According to r2SCAN+rVV10, monoclinic NdS2 (neodymium disulfide) in P2_1/c has a volume of 22 Å³ per atom. As measured, NdS2 (P4/nmm) has a volume of 21.65 Å³/atom (diffraction).

At the HSE06+D3(BJ) level, Na2PtI6 in R-3 shows a volume of 33 Å³ per atom.

According to HSE06, cubic barium scandium oxide (BaScO3) in Pm-3m has a volume of 15 Å³ per atom.

At the r2SCAN+rVV10 level, rhombohedral Cl1 Cs2 La1 O12 Sb4 in R-3 shows a volume of 19 Å³ per atom.